Simulation summary

formula, space group, method, result, measured
Mg3HgTe4, P-43m, r²SCAN+rVV10, bulk modulus at 300 K 39 GPa; heat capacity at constant pressure at 300 K 189.6 J/(mol K); specific heat at 300 K 0.242 J/(g K), -
IrO₄Sr₂, I4₁/acd, r²SCAN, bulk modulus at 300 K 136 GPa; heat capacity at constant pressure at 300 K 149.8 J/(mol K); specific heat at 300 K 0.347 J/(g K); electrons part of heat capacity 2.1 J/(mol K), "bulk modulus = 162 GPa (20 K, synchrotron powder XRD in a diamond anvil cell with helium)"
n = 2 Ruddlesden–Popper O₇Sr₃Ti₂, -, r²SCAN, bulk modulus at 300 K 143 GPa; heat capacity at constant pressure at 300 K 254 J/(mol K); specific heat at 300 K 0.540 J/(g K), -